DFT-r2SCAN predicts that La3 Ni2 Pt1 Rh6 in R-3m has an energy above the hull (EAH) of 0.0 meV per atom, a cohesive energy of 5.57 eV per atom, a N(E_F) of 0.59 per eV per atom, a bare electronic specific heat coefficient γ of 16.8 mJ/(mol K²), a theoretical density of 10.63 g/cm³ and a heat of formation with spin-orbit effects included of -0.618 eV per atom.

DFT-r2SCAN gives Co2 Pa1 Sc2 in Immm an energy above the hull (EAH) of 0.0 meV per atom, a cohesive energy of 5.05 eV per atom, a N(E_F) of 0.89 per eV per atom, a bare electronic specific heat coefficient γ of 10.55 mJ/(mol K²), a theoretical density of 8.03 g/cm³ and a heat of formation with spin-orbit effects included of -0.270 eV per atom.

DFT-r2SCAN predicts that ordered Ba₀.₅Ca₀.₅MoO₄ in I-4 has a coefficient of linear expansion at 300 K averaged over the three principal axes of 14.24 ppm/°C, an average Grüneisen parameter at 300 K of 1.422, a molar heat capacity at constant pressure and 300 K of 116.82 J/(mol K) and an entropy at 298.15 K of 137.88 J/(mol K).

r2SCAN+rVV10 predicts that Cs2 Ge2 S5 in C2/c has a molar heat capacity at constant volume at 50 K of 86.4 J/(mol K), a molar heat capacity at constant volume at 100 K of 137.7 J/(mol K), a molar heat capacity at constant volume at 200 K of 186.3 J/(mol K), a molar heat capacity at constant volume at 298 K of 204.3 J/(mol K), a molar heat capacity at constant volume at 600 K of 218.7 J/(mol K) and a molar heat capacity at constant volume at 1000 K of 222.3 J/(mol K).

DFT-r2SCAN gives fcc Nd in Fm-3m an energy above the hull (EAH) of 12 meV per atom, a N(E_F) of 1.30 per eV per atom, a bare electronic specific heat coefficient γ of 3.06 mJ/(mol K²) and a theoretical density of 6.74 g/cm³. In the lab, Nd (P63/mmc) shows a Sommerfeld coefficient of 58 mJ/(mol K²) (low-temperature specific heat). In the lab, Nd (dhcp, P63/mmc) shows a density of 7.004 g/cm³ (298 K).

r2SCAN, harmonic predicts that rock-salt TiC in Fm-3m (element: Ti) has a band-edge frequency ratio f_upper/f_lower of the first phononic bandgap calculated with r2SCAN (1 if no gap exists) of 1.1, a zero-point energy (ZPE) calculated with r2SCAN of 83.7 meV per atom, a r2SCAN phonon entropy S_ph(298 K) of 24.6 J/(mol K), a titanium phonon band centre ω_av (r2SCAN) of 309 cm-1, an average force constant of the Ti atoms from the r2SCAN meta-GGA of 290 N/m and an RMS displacement of Ti along one axis at 0 K (r2SCAN) of 0.0352 angstrom. When it is measured, the standard entropy is 24.2 J/(mol K) (298 K).

DFT-r2SCAN gives Al6 Ge5 in R-3c a molar heat capacity at constant volume at 50 K of 64 J/(mol K), a molar heat capacity at constant volume at 100 K of 146 J/(mol K), a molar heat capacity at constant volume at 200 K of 224 J/(mol K), a molar heat capacity at constant volume at 298 K of 250 J/(mol K), a molar heat capacity at constant volume at 600 K of 267 J/(mol K) and a molar heat capacity at constant volume at 1000 K of 272 J/(mol K).

r2SCAN+rVV10 gives ordered Mg₀.₄Hg₀.₂Zn₀.₄Se in I-4m2 a vibrational entropy at 50 K of 12.6 J/(mol K), a vibrational entropy at 100 K of 29.8 J/(mol K), a vibrational entropy at 200 K of 56.6 J/(mol K), a vibrational entropy at 298 K of 74.8 J/(mol K), a vibrational entropy at 600 K of 108.6 J/(mol K) and a vibrational entropy at 1000 K of 133.8 J/(mol K).

DFT-r2SCAN predicts that magnesium sesquicarbide (Mg2C3) in Pnnm has an equilibrium volume at 300 K of 12.70 Å³/atom, a ρ(300 K) of 2.21 g/cm³, a static bulk modulus of 94 GPa, a bulk modulus at 0 K of 91 GPa, a bulk modulus at 300 K of 90 GPa and an isobaric heat capacity at 300 K of 84.5 J/(mol K). When Mg2C3 (Pnnm) is measured, the density is 2.21 g/cm³ (X-ray density). When Mg2C3 (β, monoclinic, C2/m) is measured, the bulk modulus is 103 GPa.

DFT-r2SCAN gives Fe5 Mn3 in Cmmm an energy above the hull (EAH) of 83 meV per atom, a cohesive energy of 4.04 eV per atom, a N(E_F) of 0.63 per eV per atom, a bare electronic specific heat coefficient γ of 12.00 mJ/(mol K²) and a theoretical density of 7.47 g/cm³.

DFT-r2SCAN predicts that Pd4 Si12 Sr1 in Im-3 has an energy above the hull (EAH) of 193 meV per atom, a cohesive energy of 4.52 eV per atom, a N(E_F) of 0.47 per eV per atom, a bare electronic specific heat coefficient γ of 18.9 mJ/(mol K²) and a theoretical density of 4.77 g/cm³.

DFT-r2SCAN predicts that Mn1 Pt3 Zn4 in I4/mmm has an energy above the hull (EAH) of 72 meV per atom, a cohesive energy of 3.77 eV per atom, a N(E_F) of 0.34 per eV per atom, a bare electronic specific heat coefficient γ of 6.40 mJ/(mol K²), a theoretical density of 13.18 g/cm³ and a heat of formation with spin-orbit effects included of -0.476 eV per atom.

r2SCAN+rVV10 gives NaNiPaTe3 in P21/m an energy above the hull (EAH) of 69 meV per atom, a cohesive energy of 4.21 eV per atom, a N(E_F) of 0.30 per eV per atom, a bare electronic specific heat coefficient γ of 4.32 mJ/(mol K²), a theoretical density of 6.73 g/cm³ and a heat of formation with spin-orbit effects included of -0.820 eV per atom.

DFT-r2SCAN gives Ge4 Ti5 in Pnma a molar heat capacity at constant volume at 50 K of 36.0 J/(mol K), a molar heat capacity at constant volume at 100 K of 113.4 J/(mol K), a molar heat capacity at constant volume at 200 K of 183.6 J/(mol K), a molar heat capacity at constant volume at 298 K of 204.3 J/(mol K), a molar heat capacity at constant volume at 600 K of 219.6 J/(mol K) and a molar heat capacity at constant volume at 1000 K of 222.3 J/(mol K).

PBEsol+DMFT at 600 K with a fixed double counting gives C2 Ge1 Ti4 in Cmcm a relative DMFT spectral weight of the magnetic ions at the poorer gap edge (taken as 0 for no gap or a gap set by a wide band) of 0.00 % and an electronic heat capacity coefficient by DMFT of 8.75 mJ/(mol K²).

PBEsol+DMFT gives Cr1 Ir6 Mn1 in P-6m2 a Sommerfeld coefficient γ of 38.920 mJ/(mol K²).

r2SCAN+rVV10 gives graphite (C) in P63/mmc a vibrational entropy at 50 K of 0.3 J/(mol K), a vibrational entropy at 100 K of 0.9 J/(mol K), a vibrational entropy at 200 K of 3.0 J/(mol K), a vibrational entropy at 298 K of 5.7 J/(mol K), a vibrational entropy at 600 K of 14.3 J/(mol K) and a vibrational entropy at 1000 K of 23.9 J/(mol K). Measurements on C (P63/mmc) find a standard entropy of 5.74 J/(mol K) (graphite, 298 K).

DFT-r2SCAN gives O1 Y3 in R-3c an energy above the hull (EAH) of 99 meV per atom, a cohesive energy of 5.31 eV per atom, a N(E_F) of 0.81 per eV per atom, a bare electronic specific heat coefficient γ of 7.60 mJ/(mol K²) and a theoretical density of 5.04 g/cm³.

DFT-r2SCAN predicts that InPO4 in I41/amd has a molar heat capacity at constant volume at 50 K of 13.2 J/(mol K), a molar heat capacity at constant volume at 100 K of 41.4 J/(mol K), a molar heat capacity at constant volume at 200 K of 78.0 J/(mol K), a molar heat capacity at constant volume at 298 K of 99.6 J/(mol K), a molar heat capacity at constant volume at 600 K of 130.2 J/(mol K) and a molar heat capacity at constant volume at 1000 K of 141.6 J/(mol K).

r2SCAN, harmonic, at constant volume gives zinc rhodium oxide spinel (ZnRh2O4) (element: O) a lattice specific heat at 298 K in the harmonic approximation (r2SCAN) of 128.8 J/(mol K).

a learned potential, quasi-harmonic to first order, at constant pressure, without any electrons' part, on a structure that the potential relaxed and DFT didn't gives HfW4C5 in R-3m a molar heat capacity C_p at 300 K using a machine-learning force field of 176 J/(mol K).

DFT-r2SCAN predicts that Ag2 Al3 Au8 in Cmmm has an energy above the hull (EAH) of 87 meV per atom, a cohesive energy of 3.54 eV per atom, a N(E_F) of 0.30 per eV per atom, a bare electronic specific heat coefficient γ of 9.2 mJ/(mol K²), a theoretical density of 12.82 g/cm³ and a heat of formation with spin-orbit effects included of -0.174 eV per atom.

DFT-r2SCAN predicts that Ir2 La1 P1 in P6₂22 has an energy above the hull (EAH) of 0.0 meV per atom, a cohesive energy of 6.49 eV per atom, a N(E_F) of 0.25 per eV per atom, a bare electronic specific heat coefficient γ of 2.36 mJ/(mol K²), a theoretical density of 12.23 g/cm³ and a heat of formation with spin-orbit effects included of -1.079 eV per atom.

DFT-PBEsol predicts that CaWO4 in P2/c has a softest optical mode frequency at q = 0 (negative if unstable) of 80.64 cm-1, a coefficient of linear expansion at 300 K averaged over the three principal axes of 9.141 ppm/°C, an average Grüneisen parameter at 300 K of 0.717, a molar heat capacity at constant pressure and 300 K of 113.28 J/(mol K) and an entropy at 298.15 K of 122.10 J/(mol K). In the lab, CaWO4 (I41/a) shows a heat capacity of 114.14 J/(mol K) (single crystal, 298 K) and a standard entropy of 126.4 J/(mol K) (298.15 K, evaluated compilation). In the lab, CaWO4 (scheelite, I41/a) shows a linear thermal expansion coefficient of 14.1 10⁻⁶/K (polycrystal, 298 to 1123 K, dilatometry). In the lab, CaWO4 (tetragonal, I41/a) shows a Grüneisen parameter of 1.177 (293 K, Hill average of single-crystal elastic constants).